Computed values

Calculations on Sc4GeBiSe2 (P2/m, #10) with r2SCAN (remark: metallic, and in good metals electrons carry most of the heat) yield a K/μ of 1.59, a speed of longitudinal sound waves of 4.93 km s⁻¹, a shear-wave speed c_s of 2.88 km s⁻¹, a Debye-averaged speed of sound of 3.20 km s⁻¹, a Debye temperature of 338 K and an amorphous limit of the lattice thermal conductivity of 0.75 W/(m K).
With r²SCAN with HSE06's shift, we obtain for amorphous Ta0.83Ba0.17O2.245 (remark: a learned potential made the glass) a calculated E_Tauc of 4.856 eV and an optical constant n at 633 nm of 2.005.
With GW (G₀W₀@HSE06), we obtain for CrMoO4 (Cmmm, #65) a calculated band-gap energy of 1.1 eV.
Measurements on Gd2MoO6 (C2/c) find a band gap of 3.28 eV (powder, absorption edge from reflection spectrum). Calculations on monoclinic Gd2MoO6 with r2SCAN yield a calculated lowest direct bandgap of 2.42 eV.
With r2SCAN, we obtain for YPtCuGe2 (I-4m2, #119) a 4s orbital population per Ge atom (occupied states) of 1.4, a Ge 4s-band center vs. E_F (occupied states) of -9.58 eV, a 4p orbital population per Ge atom (occupied states) of 3.1 and a Ge 4p-band center vs. E_F (occupied states) of -3.87 eV.
Calculations on RbPuBrCl3 (C2/m, #12) with r²SCAN+U yield a magnetic polarization J of 0.30 T.
With r2SCAN, we obtain for Tl3Sc3HfS8 (R-3m) a distance between the nearest hafnium and sulfur atoms of 2.56 Å, a distance between the nearest scandium and sulfur atoms of 2.58 Å and a distance between the nearest thallium and sulfur atoms of 3.19 Å.
Calculations on Ag2TiS3 (Cc, #9) with r2SCAN (remark: doubtful) yield an electron effective mass of 1.65 m₀.
With HSE06, we obtain for Ta on Hf's site next to Y on Zr's site in HfZrO4 (Pc) (an ordered alloy) (remark: some electrons of Ta_Hf–Y_Zr(-3) may be the host's own) a metastable ε(2-/3-) − E_v of 5.15 eV and a metastable E_c − ε(2-/3-) of 0.43 eV.
Calculations on Fe3Ru (Pmmn, #59) with r2SCAN yield a worst-axis resistivity scaling figure of merit ρ_0 × λ of 32.2 ×10⁻¹⁶ Ω m².
With HSE06, we obtain for CaPo (P63/mmc, #194) a calculated band-gap energy of 2.1 eV.
Calculations on amorphous Si91N9 at 2.327 g/cm³ with r²SCAN+rVV10 (remark: a learned potential made the glass) yield a modulus of elasticity of 121.801 GPa, a mean bond length ⟨d⟩ of 2.285 Å, a formation energy per atom of 0.107 eV atom⁻¹ and a pressure (p) of -1.063 GPa.